ScTlSe₂ (R3̄m)
functional: r²SCAN with spin–orbit coupling
remark: The undoped crystal's own electrons and holes change the coefficient by 10 μV/K or more up to 10¹⁸ per cm³ at 900 K, and the second set's often at heavier doping and lower temperature too. Those values hang on the gap, and on giving electrons and holes the same relaxation time. r2SCAN usually makes a gap too narrow. HSE06 gives these bands a gap of 0.88 eV
ratio of a-axis electrical conductivity to relaxation time at 600 K without doping: 0.0060 ×10¹⁸ per Ω m s
ratio of a-axis electrical conductivity to relaxation time at 900 K without doping: 0.11 ×10¹⁸ per Ω m s
σc/τ (undoped, 600 K): 0.014 ×10¹⁸ per Ω m s
σc/τ (undoped, 900 K): 0.26 ×10¹⁸ per Ω m s

Si₂₄.₄B₇.₉Mg₃.₆O₆₄.₂ glass
functional: r²SCAN+rVV10
remark: a learned potential made the glass; the cells have voids
isochoric specific heat capacity from harmonic phonons at 100 K: 0.285 J/g·K
isochoric specific heat capacity from harmonic phonons at 150 K: 0.440 J/g·K
isochoric specific heat capacity from harmonic phonons at 200 K: 0.571 J/g·K
isochoric specific heat capacity from harmonic phonons at 250 K: 0.681 J/g·K
isochoric specific heat capacity from harmonic phonons at 300 K: 0.775 J/g·K
isochoric specific heat capacity from harmonic phonons at 400 K: 0.920 J/g·K

BaGeTe2 (C2/c)
functional: r²SCAN+rVV10
principal EFG component Vzz at the Ba site: 3.80 ×10²¹ V/m²
EFG asymmetry (Ba): 0.95
absolute value of eQV_zz/h at the barium nucleus: 21.7 MHz
max. NQR freq. (Ba): 12.4 MHz
principal EFG component Vzz at the Ge site: 7.95 ×10²¹ V/m²
EFG asymmetry (Ge): 0.09

Ba₂YNbO₆ (BYNO) (I4/m)
functional: r²SCAN
atomic volume: 15.1 Å³/atom
measured: Ba2YNbO6 (Fm-3m): volume 14.99 Å³/atom (diffraction)

K3Na2SnP3 (Cmce), C on P's site, site 8f at 0 0.2 0.41
functional: DD-RSH-CAM
charge-state transition level (−/0) referenced to the VBM: 1.65 eV
charge-state transition level (−/0) under the CBM: 0.61 eV

Ga₃Pd₂NiSc₃ (P6̄2m)
functional: r²SCAN
principal EFG component Vzz at the Sc site: 1.17 ×10²¹ V/m²
EFG asymmetry (Sc): 0.19
absolute value of eQV_zz/h at the scandium nucleus: 6.23 MHz
max. NQR freq. (Sc): 1.33 MHz
principal EFG component Vzz at the Ni site: 4.21 ×10²¹ V/m²
EFG asymmetry (Ni): 0.00

glassy CoAlB (atomic ratio Co:Al:B = 60:11:29)
functional: r²SCAN
remark: a learned potential made the glass
isochoric specific heat capacity from harmonic phonons at 100 K: 0.220 J/g·K
isochoric specific heat capacity from harmonic phonons at 150 K: 0.331 J/g·K
isochoric specific heat capacity from harmonic phonons at 200 K: 0.405 J/g·K
isochoric specific heat capacity from harmonic phonons at 250 K: 0.455 J/g·K
isochoric specific heat capacity from harmonic phonons at 300 K: 0.489 J/g·K
isochoric specific heat capacity from harmonic phonons at 400 K: 0.531 J/g·K

Ca2Zn3Se5 (R3m)
functional: r²SCAN
hole conductivity effective mass (directional harmonic mean): 0.498 m₀

UGaKCl₆ (P3̄1c)
functional: r²SCAN+U
local magnetic moment on U: 1.89 μ_B

Mo₄Y₂O₁₅ (P2₁/c)
functional: vdW-DF2
atomic volume: 17.1 Å³/atom
measured: volume 15.79 Å³/atom (293 K, diffraction)

SnGa₂In₆ (C2/m)
functional: r²SCAN
principal EFG component Vzz at the Ga site: 2.66 ×10²¹ V/m²
EFG asymmetry (Ga): 0.61
absolute value of eQV_zz/h at the gallium nucleus: 11.0 MHz
max. NQR freq. (Ga): 5.83 MHz
principal EFG component Vzz at the Sn site: -5.11 ×10²¹ V/m²
EFG asymmetry (Sn): 0.83

ZnAgAsO₄ (I4̄)
functional: r²SCAN
electron mass m* in the basal (ab) plane: 0.36 m₀
electron effective mass along c: 0.38 m₀